Simulation summary

With HSEsol+SOC, we obtain for LiCu3TiTe4 (P-43m) (+3% biaxial strain in the (111) plane) a computed band gap of 1.65 eV. As measured, unstrained LiCu3TiTe4 (P-43m) has a band gap of 1.34 eV (powder, diffuse reflectance).

With HSE06 hybrid DFT, we obtain for the sodium scandium rhenium oxide Na2ScReO6 (R-3) a computed band gap of 2.91 eV.

With HSE06 hybrid DFT, we obtain for the palladium thallium antimonide Pd5TlSb (P4/mmm) a computed band gap of 0.00 eV.

With HSE12+SOC, we obtain for BaSrPd2Si2Ge4 (Amm2) a computed band gap of 0.00 eV.

With DFT (PBEsol), we obtain for the Co-Ir-Al compound Co4IrAl5 (P4/mmm) a computed band gap of 0.00 eV.

With HSE06 hybrid DFT, we obtain for C16H16N2 (Cc) a computed band gap of 3.81 eV.

Calculations on RuPd2Al3 (P4/mmm) with r2SCAN+rVV10 yield a computed band gap of 0.00 eV.

Calculations on the Pt-Ag-Au-Ga compound Pt2AgAuGa4 (Pm) (+2% biaxial strain in the (010) plane) with optB88-vdW yield a computed band gap of 0.00 eV.

Calculations on the manganese aluminum chromium selenide Mn2AlCr3Se8 (R-3m) with r2SCAN meta-GGA yield a computed band gap of 0.66 eV.

Calculations on YZnPO (R-3m) with HSE06 hybrid DFT yield a computed band gap of 2.02 eV.

With HSE06 hybrid DFT, we obtain for the europium molybdenum oxide Eu2Mo4O15 (P-1) a computed band gap of 2.87 eV.

Calculations on Al3B2As5 (Imm2) with HSE06 hybrid DFT yield a computed band gap of 1.37 eV.

With r2SCAN meta-GGA, we obtain for Eu3Ni6Si2 (Im-3m) a computed band gap of 0.00 eV.

With rev-vdW-DF2, we obtain for Sn2Ge3SeTe4 (R3m) a computed band gap of 0.44 eV.

With HSE06 hybrid DFT, we obtain for the francium ytterbium copper sulfide FrYbCuS3 (Cmcm) a computed band gap of 0.70 eV.

Calculations on the lanthanum scandium tin oxide La2Sc4Sn3O2 (I4/mmm) with r2SCAN meta-GGA yield a computed band gap of 0.00 eV.

With r2SCAN+SOC, we obtain for Nb3RuCN3 (Pm) (on the lattice of Mo3RuCN3) a computed band gap of 0.00 eV.

With DSH, we obtain for C4H5N3O5 (P-1) (-1.5% biaxial strain in the (001) plane) a computed band gap of 5.51 eV.

With HSEsol, we obtain for a (100) slab of Ti-Ni-Al compound TiNi3Al4 (I4/mmm) (7.7 Å film) a computed band gap of 0.00 eV.

Calculations on Fr2MnTe2S6 (P-3c1) with r2SCAN+rVV10 yield a computed band gap of 1.31 eV.

With r2SCAN meta-GGA, we obtain for Li2CdSiSe4 (I-4) (-2.4% uniaxial strain along [100]) a computed band gap of 2.95 eV.

Calculations on NiSbAsO6 (P312) with HSE06 hybrid DFT yield a computed band gap of 4.15 eV.

With r2SCAN meta-GGA, we obtain for the Pt-Hg compound PtHg4 (Im-3m) a computed band gap of 0.00 eV.

With HSE06 hybrid DFT, we obtain for a (10-11) slab of indium telluride In2Te3 (R-3c) (6.1 Å film) a computed band gap of 1.27 eV. As measured, bulk In2Te3 (α, F-43m) has a band gap of 1.1 eV (298 K).

Calculations on the zinc platinum rhodium oxide ZnPt2RhO6 (Cmmm) with HSE06 hybrid DFT yield a computed band gap of 0.00 eV.

With r2SCANh, we obtain for Bi8Ga14TiRuO36 (P2) a computed band gap of 1.84 eV.

With r2SCAN meta-GGA, we obtain for the rubidium sodium cadmium fluoride Rb2NaCdF6 (Fm-3m) a computed band gap of 0.00 eV.

With LAK, we obtain for the Nb-V-Mo-Mn compound Nb2V4MoMn (Cmmm) a computed band gap of 0.00 eV.

Calculations on C2Cl4S2 (P21/c) (at 6 GPa) with optB88-vdW yield a computed band gap of 2.49 eV.

Calculations on the rubidium lithium copper arsenide RbLiCuAs (P21/m) (+1% biaxial strain in the (001) plane) with GW (G₀W₀@HSE06) yield a computed band gap of 1.31 eV.

With r2SCAN+rVV10, we obtain for ordered Sn0.75Ge0.25Se (Pmn21) a computed band gap of 0.37 eV.

Calculations on UAt4 (C2/m) with r2SCAN+rVV10 yield a computed band gap of 0.71 eV.